DFT-r2SCAN predicts that L10 GaTi in P4/mmm has an energy of formation of -0.53 eV per atom.
DFT-r2SCAN predicts that K2Sn(NH2)6 in R-3 has an energy of formation of -0.36 eV per atom.
DFT-r2SCAN gives Hf3Ti2Ga3 in P63/mcm an energy of formation of -0.56 eV per atom.
DFT-r2SCAN predicts that AlCe in Cmcm has an energy of formation of -0.40 eV per atom. When AlCe (Cmcm) is measured, the formation enthalpy is -92.01 kJ/mol, or -0.4768 eV/atom (powder, 300 K, direct isoperibol calorimetry).
DFT-r2SCAN predicts that Zr₂Hf₃As₂ in C2/m has an energy of formation of -0.77 eV per atom.
DFT-r2SCAN gives InFe₄Hf₃ in R3̄m an energy of formation of 0.01 eV per atom.
DFT-r2SCAN gives MgInGaTe4 in I-4 an energy of formation of -0.62 eV per atom.
DFT-PBEsol predicts that Au3NbSeS2Te in Cm has an energy of formation of -0.33 eV per atom.